First-principles data

| Crystal | Space group | System | Functional | Volume [Å³ per atom] | measured |
|---|---|---|---|---|---|
| polar orthorhombic zirconia | - | - | rigid-ion Morse (force field) | 11.4 | volume 11.28 Å³/atom (diffraction) |
| Mg4NiO4(OH)2 | R-3m | - | r²SCAN+U+rVV10 | 8.6 | - |
| AlFe3V2 | #65 | - | r²SCAN | 12.0 | - |
| Cr2Ca3Sr2O7 | #71 | - | r²SCAN | 13.8 | - |
| Pt3RhCa2As4 | #115 | - | r²SCAN | 18.9 | - |
| Rb2PtO6H6 | #147 | - | r²SCAN+rVV10 | 10.9 | - |
| Mo4Ru2Nb3 | #164 | - | PBEsol | 15.5 | - |
| Ru6SiSb | #123 | - | PBEsol | 14.0 | - |
| Nd3SbSe2 | #71 | - | r²SCAN | 28.7 | - |
| magnesium telluride | #225 | - | SCAN+rVV10 | 26.0 | MgTe (P63mc): volume 32.42 Å³/atom (diffraction) |
| Cd3Mg2STe4 | Cm | - | PET-OMAD-S (machine-learned potential) | 31.6 | - |
| pilsenite (Bi4Te3) | - | - | GFN1-xTB (tight binding) | 31.4 | volume 34.22 Å³/atom (diffraction) |
| Ga8Pd4Y | #139 | - | r²SCAN | 16.2 | - |
| PbSrGe2O6 | #225 | -0.75% uniaxial deformation along [111] | HSE06 | 11.1 | - |
| PuSr2O5 | #15 | - | r²SCAN+U | 16.0 | - |
| hexagonal bromide of Millon's base | - | - | r²SCAN | 27.2 | - |